Calculated properties

Crystal & Symmetry & Case & observed & Theory & Result \\
\hline
MgAu$_2$Al & Fm$\bar{3}$m & - & - & SCAN & formation energy from the elements -0.69 eV atom⁻¹ \\
3R-silver gallium oxide & - & +1.6% uniaxial strain along [0001] & unstrained AgGaO2 (Pna21): volume = 13.59 Å³/atom (293 K, diffraction) & WC & average volume per atom 12.2 Å³/atom \\
CsHgMoCl$_6$ & P312 & - & - & r²SCAN+U+rVV10 & in-plane (ab) electron effective mass 1.5 m0; electron effective mass along the c axis 2.4 m0 \\
MnWSiS$_6$ & P1 & - & - & r²SCAN+rVV10 & crystal density 4.63 g/cm3; formation energy with respect to competing phases 151 meV per atom; cohesive energy E$_c$ 4.58 eV atom⁻¹; density of states at the Fermi level 0.12 per eV per atom \\